DFT results

## LaPdZn [#189]
r²SCAN results
distance to the convex hull: 12 meV per atom
cohesive energy: 3.88 eV per atom
total density of states (TDOS) at EF: 0.67 per eV per atom
γ_band: 4.71 mJ/(mol K²)
mass density: 7.89 g/cc

## CaLaCo2Ge4 [#38]
r²SCAN results
distance to the convex hull: 34 meV per atom
cohesive energy: 4.40 eV per atom
total density of states (TDOS) at EF: 0.55 per eV per atom
γ_band: 10.32 mJ/(mol K²)
mass density: 6.49 g/cc

## Y6C2TeS3 [C2/m]
r²SCAN results
distance to the convex hull: 79 meV per atom
cohesive energy: 5.87 eV per atom
total density of states (TDOS) at EF: 0.30 per eV per atom
γ_band: 8.4 mJ/(mol K²)
mass density: 5.09 g/cc
formation energy per atom including spin-orbit coupling: -1.608 eV per atom

## chalcopyrite TlCuS2
r²SCAN results
distance to the convex hull: 1 meV per atom
cohesive energy: 3.29 eV per atom
total density of states (TDOS) at EF: 0.017 per eV per atom
γ_band: 0.16 mJ/(mol K²)
mass density: 6.19 g/cc
formation energy per atom including spin-orbit coupling: -0.312 eV per atom
observed: density = 6.32 g/cm³ (chalcopyrite), formation enthalpy = -98.61 kJ/mol (298 K, EMF with liquid electrolyte)

## Na4ThNp3S8 [#166]
r²SCAN results
distance to the convex hull: 20 meV per atom
cohesive energy: 4.86 eV per atom
total density of states (TDOS) at EF: 0.35 per eV per atom
γ_band: 13.3 mJ/(mol K²)
mass density: 5.59 g/cc
formation energy per atom including spin-orbit coupling: -1.884 eV per atom

## Fe6Ge2Si [#189]
r²SCAN results
vibrational entropy at 50 K: 16.2 J/(mol K)
vibrational entropy at 100 K: 69.3 J/(mol K)
vibrational entropy at 200 K: 173.7 J/(mol K)
vibrational entropy at 298 K: 251.1 J/(mol K)
vibrational entropy at 600 K: 399.6 J/(mol K)
vibrational entropy at 1000 K: 512.1 J/(mol K)

## Cu3ZnCr8Se16 [#160]
r²SCAN results
distance to the convex hull: 3 meV per atom
cohesive energy: 3.66 eV per atom
total density of states (TDOS) at EF: 0.36 per eV per atom
γ_band: 24.1 mJ/(mol K²)
mass density: 5.69 g/cc

## Ca2LaPt2PdPb3 [Amm2]
PBEsol+DMFT results
Sommerfeld coefficient γ: 12.096 mJ/(mol K²)

## NiTcO2 [#12]
r²SCAN+U results
distance to the convex hull: 208 meV per atom
total density of states (TDOS) at EF: 0.21 per eV per atom
γ_band: 1.96 mJ/(mol K²)
mass density: 7.06 g/cc

## HfRh4In3 [#139]
r²SCAN results
distance to the convex hull: 0.0 meV per atom
cohesive energy: 5.12 eV per atom
total density of states (TDOS) at EF: 0.37 per eV per atom
γ_band: 7.04 mJ/(mol K²)
mass density: 11.72 g/cc
formation energy per atom including spin-orbit coupling: -0.705 eV per atom

## Ba3Bi5 [#43]
r²SCAN+rVV10 results
distance to the convex hull: 2 meV per atom
cohesive energy: 3.33 eV per atom
total density of states (TDOS) at EF: 0.38 per eV per atom
γ_band: 7.28 mJ/(mol K²)
mass density: 7.82 g/cc
formation energy per atom including spin-orbit coupling: -0.904 eV per atom

## Ta2NbIn [P4/mmm]
PBEsol+DMFT results
Sommerfeld coefficient γ: 5.380 mJ/(mol K²)

## La2MnFe2 [C2/m]
r²SCAN results
distance to the convex hull: 211 meV per atom
cohesive energy: 3.88 eV per atom
total density of states (TDOS) at EF: 0.80 per eV per atom
γ_band: 9.45 mJ/(mol K²)
mass density: 6.59 g/cc

## CaNbB4 [#191]
PBEsol+DMFT results
Sommerfeld coefficient γ: 4.836 mJ/(mol K²)

## Cr23C6 [Fm-3m]
r²SCAN results
isochoric molar heat capacity at 50 K: 55 J/(mol K)
isochoric molar heat capacity at 100 K: 249 J/(mol K)
isochoric molar heat capacity at 200 K: 496 J/(mol K)
isochoric molar heat capacity at 298 K: 597 J/(mol K)
isochoric molar heat capacity at 600 K: 687 J/(mol K)
isochoric molar heat capacity at 1000 K: 710 J/(mol K)
observed: heat capacity = 149.2 cal/(mol K) (293 K)

## Ag2WS4 [P-42m]
r²SCAN+rVV10 results
isochoric molar heat capacity at 50 K: 58.1 J/(mol K)
isochoric molar heat capacity at 100 K: 100.1 J/(mol K)
isochoric molar heat capacity at 200 K: 142.1 J/(mol K)
isochoric molar heat capacity at 298 K: 157.5 J/(mol K)
isochoric molar heat capacity at 600 K: 170.1 J/(mol K)
isochoric molar heat capacity at 1000 K: 172.9 J/(mol K)

## NiPt2Te6 [#12]
r²SCAN+rVV10 results
distance to the convex hull: 35 meV per atom
cohesive energy: 3.91 eV per atom
total density of states (TDOS) at EF: 0.32 per eV per atom
γ_band: 6.75 mJ/(mol K²)
mass density: 8.63 g/cc
formation energy per atom including spin-orbit coupling: -0.319 eV per atom

## VCr5Ge2 [#115]
r²SCAN results
cohesive energy: 3.76 eV per atom
total density of states (TDOS) at EF: 0.67 per eV per atom
γ_band: 12.64 mJ/(mol K²)
mass density: 7.89 g/cc

## SrCaRh2Zn [#44]
r²SCAN results
distance to the convex hull: 30 meV per atom
cohesive energy: 3.67 eV per atom
total density of states (TDOS) at EF: 0.39 per eV per atom
γ_band: 4.65 mJ/(mol K²)
mass density: 6.24 g/cc

## Sr6RhPd [C2/m]
r²SCAN+rVV10 results
distance to the convex hull: 20 meV per atom
cohesive energy: 2.98 eV per atom
total density of states (TDOS) at EF: 0.56 per eV per atom
γ_band: 10.48 mJ/(mol K²)
mass density: 3.67 g/cc

## BaMgO2 [#152]
r²SCAN results
vibrational entropy at 50 K: 9.6 J/(mol K)
vibrational entropy at 100 K: 29.6 J/(mol K)
vibrational entropy at 200 K: 67.2 J/(mol K)
vibrational entropy at 298 K: 97.6 J/(mol K)
vibrational entropy at 600 K: 159.6 J/(mol K)
vibrational entropy at 1000 K: 209.2 J/(mol K)

## Ca3Rh2Au [#123]
r²SCAN results
distance to the convex hull: 86 meV per atom
cohesive energy: 3.90 eV per atom
total density of states (TDOS) at EF: 0.39 per eV per atom
γ_band: 5.46 mJ/(mol K²)
mass density: 6.95 g/cc
formation energy per atom including spin-orbit coupling: -0.465 eV per atom

## Zr6RhAu5 [C2/m]
r²SCAN results
distance to the convex hull: 77 meV per atom
cohesive energy: 5.29 eV per atom
total density of states (TDOS) at EF: 0.59 per eV per atom
γ_band: 16.7 mJ/(mol K²)
mass density: 11.68 g/cc
formation energy per atom including spin-orbit coupling: -0.602 eV per atom

## Ba3P3I2 [#62]
r²SCAN+rVV10 results
distance to the convex hull: 0.0 meV per atom
cohesive energy: 4.05 eV per atom
total density of states (TDOS) at EF: 0.17 per eV per atom
γ_band: 3.28 mJ/(mol K²)
mass density: 4.54 g/cc
formation energy per atom including spin-orbit coupling: -1.518 eV per atom